First-principles data

* Ti₂FeRh in Fm3̄m: DFT-r2SCAN elastic constant (C11) 273 GPa, elastic constant (C12) 118 GPa, elastic constant (C44) 66.0 GPa
* CaBi6O4(PO4)4 in P-1: DFT-r2SCAN volume 14 Å³/atom; vs experiment: volume 13.41 Å³/atom (293 K, diffraction)
* Rb₂S(110)/BiOF(001) interface: r²SCAN+rVV10 work of separation 0.50 J/m², shortest distance across 2.61 Å, interface dipole -1.65 eV
* CaPd5 in P6/mmm, neutral Pd vacancy: r²SCAN with the RPA's correction energy of a vacancy of Pd with the RPA's correction 1.22 eV
* Na₂YScS₄ in P2/m: DFT-PBEsol mean electronic relative permittivity 5.809, long-wavelength refractive index (mean over directions) 2.410
* K₃AlO₃ in C2/m: DFT-r2SCAN energy above hull 0.0 meV/atom, cohesive energy 4.27 eV/atom, density 2.66 g/cm³
* monoclinic terbium oxyhydroxide, positive charge carriers (holes): DFT-HSE06 Seebeck coefficient at 900 K (doping 1e+18 per cm³) 747 μV/K, Seebeck coefficient at 900 K (doping 1e+19 per cm³) 549 μV/K, Seebeck coefficient at 900 K (doping 1e+20 per cm³) 353 μV/K, Seebeck coefficient at 900 K (doping 1e+21 per cm³) 177 μV/K
* Na3PbF6 in R3: DFT-HSE06 calculated least direct gap 1.57 eV, calculated band gap with spin-orbit coupling 1.28 eV
* AgGeSbO₅ in C2/c, conduction electrons: r²SCAN + spin-orbit coupling (remark: The undoped crystal's own electrons and holes change the coefficient by 10 μV/K or more up to 10¹⁸ per cm³ at 900 K, and the second set's often at heavier doping and lower temperature too. Those values hang on the gap, and on giving electrons and holes the same relaxation time. r2SCAN usually makes a gap too narrow. HSE06 gives these bands a gap of 2.05 eV) highest power factor over relaxation time (300 K) 2.3 ×10¹⁰ W/(m K² s), highest power factor over relaxation time (600 K) 6.4 ×10¹⁰ W/(m K² s), highest power factor over relaxation time (900 K) 12 ×10¹⁰ W/(m K² s)
* Fm-3m Rb2TeCl6(110) on P2/c ZnWO4(110): r²SCAN+rVV10 work of separation 0.492 J/m², shortest distance across 2.35 Å, interface dipole -1.35 eV
* Gd3Sn7 in Cmmm, (110) surface, ending in half a plane of Sn over Sn and Gd: DFT-r2SCAN outer atoms move out from slab middle (Sn) 0.11 Å
* CaMg4Pd5 in P4/mmm: DFT-r2SCAN shear modulus 22.0 GPa, Young's modulus 61.2 GPa, Poisson ratio 0.39, density 6.63 g/cm³, hydrostatic bulk modulus 90.9 GPa, universal anisotropy index 10
* TaIr₂Zn in I4/mmm: DFT-r2SCAN energy of formation -0.6 eV/atom
* amorphous HfSiO₄, Hf-site Ir: DFT-HSE06 (remark: this method missed its lab check; a learned potential made the glass) standard deviation over sites of the vertical level above valence band (charge -3 to -2) 0.29 eV
* HfZn₂Ge in P4/mmm: DFT-r2SCAN field gradient Vzz (Hf) -3.68 ×10²¹ V/m², field gradient's asymmetry (Hf) 0.00, quadrupole coupling size (Hf) 300 MHz, highest NQR line (Hf) 64.3 MHz, field gradient Vzz (Zn) -4.87 ×10²¹ V/m², field gradient's asymmetry (Zn) 0.93
* Mg5ZnO6 in C2/m: DFT-r2SCAN hole mass (at 32° from the normal to the ab plane) 0.77 m_e, hole mass (along b) 1.7 m_e, hole mass (at 32° from a) 7.9 m_e
* largely disordered LaTa on amorphous ZrO2: r²SCAN with HSE06 band edges (remark: a learned potential made the glass; doubtful) hole barrier 4.371 eV
* BaNi₂V₂O₈ (barium nickel vanadate) in R3̄, (011̄5) surface plane, top layer O, then 2 O: r²SCAN+U filled surface states above valence top 0.15 eV, empty surface states below conduction bottom 0.18 eV, tensile surface stress averaged over directions 0.3 N/m
* InAlSb2 in P-4m2: r²SCAN+rVV10 percent change of axes for 1 percent of volume (a) 0.33, percent change of axes for 1 percent of volume (c) 0.33
* Co₂AlSi in Fm3̄m, gap: HSE06, wavelength: 248, period: 100, width: 30, height: 150: an index that was given by hand (remark: with an index that was given by hand) wire-grid extinction ratio at 248 nm 60.2 dB, wire-grid transmittance at 248 nm 41 %, film's refractive index n at 248 nm 2.75, film's extinction coefficient k at 248 nm 1.58
* EuMg₂Au₂ in I4/mmm: MACE-MPA-0 (machine-learned potential) bulk modulus 51 GPa
* LaBi5O9 in Cm: r²SCAN+rVV10 field gradient Vzz (La) -2.78 ×10²¹ V/m², field gradient's asymmetry (La) 0.66, quadrupole coupling size (La) 13.8 MHz, highest NQR line (La) 2.83 MHz
* Ca2La8Cr5Ti5O30 in P-1: r²SCAN+U shifted to the HSE06 gap refractive index at 589 nm (at 27° from c) 1.74, refractive index at 589 nm (at 37° from a) 1.87, refractive index at 589 nm (at 18° from b) 1.96
* Ba₂SrTeO₆ in R3̄, Ba-site La: DFT-HSE06 transition level above valence band (+1/-1) 4.11 eV, transition level below conduction band (+1/-1) 1.17 eV
* RaBi6O4(PO4)4 in P-1: DFT-r2SCAN energy above hull 0.0 meV/atom, cohesive energy 4.83 eV/atom, density 7.24 g/cm³, formation energy with spin-orbit coupling -1.977 eV/atom
* Ca₃InSb₂N in Immm: r²SCAN+rVV10 elastic constant (C44) 16.2 GPa, elastic constant (C55) 19.0 GPa, elastic constant (C66) 49.5 GPa
* ordered GaSb₀.₇₅As₀.₂₅ in P4̄3m, positive charge carriers (holes): r²SCAN + spin-orbit coupling (remark: The undoped crystal's own electrons and holes change the coefficient by 10 μV/K or more up to 10¹⁹ per cm³ at 300 K, up to 10¹⁹ at 600 K and up to 10²⁰ at 900 K, and the second set's often at heavier doping and lower temperature too. Those values, of which some even have their sign reversed, hang on the overlap, and on giving electrons and holes the same relaxation time. r2SCAN can close a real gap. HSE06 gives these bands a gap of 0.27 eV) Seebeck coefficient at 900 K (doping 1e+18 per cm³) -4 μV/K, Seebeck coefficient at 900 K (doping 1e+19 per cm³) 31 μV/K, Seebeck coefficient at 900 K (doping 1e+20 per cm³) 152 μV/K, Seebeck coefficient at 900 K (doping 1e+21 per cm³) 78 μV/K
* SrScIn in P6₃/mmc: DFT-r2SCAN net moment 0.0 μB/atom
* amorphous La₂Hf₂O₇, N interstitial, site-averaged: DFT-HSE06 (remark: this method missed its lab check; a learned potential made the glass) vertical level above valence band (charge +1 to 0) 3.95 eV, vertical level below conduction band (charge +1 to 0) 1.38 eV, vertical level above valence band (charge 0 to +1) 0.79 eV, vertical level below conduction band (charge 0 to +1) 4.54 eV, vertical level above valence band (charge 0 to -1) 4.08 eV, vertical level below conduction band (charge 0 to -1) 1.25 eV
* CsCu₃O₂ in P3̄m1, temperature: 300: Boltzmann equation in r²SCAN+U mean lattice thermal conductivity at 300 K by the Boltzmann equation in r2SCAN+U 1.21 W/(m K), lattice thermal conductivity in its worst direction at 300 K by the Boltzmann equation in r2SCAN+U 0.48 W/(m K), ratio of the best direction's lattice thermal conductivity to the worst's at 300 K by the Boltzmann equation in r2SCAN+U 3.27, mean width of the phonons, as a share of their frequency, at 300 K by the Boltzmann equation in r2SCAN+U 4.14 %, share of the lattice thermal conductivity that is tunnelling between modes at 300 K by the Boltzmann equation in r2SCAN+U 13.10 %
* Ta₂O₅ (tantalum pentoxide) in Cm: DFT-r2SCAN electrons per atom (filled shells, Ta 5d) 2.3, band centre from the valence band top (filled shells, Ta 5d) -3.83 eV, electrons per atom (filled shells, O 2p) 4.9, band centre from the valence band top (filled shells, O 2p) -2.53 eV
* CaSb₂Te₄ in R3̄m, conduction electrons: HSE06 + spin-orbit coupling Seebeck coefficient at 600 K (doping 1e+18 per cm³) -405 μV/K, Seebeck coefficient at 600 K (doping 1e+19 per cm³) -226 μV/K, Seebeck coefficient at 600 K (doping 1e+20 per cm³) -101 μV/K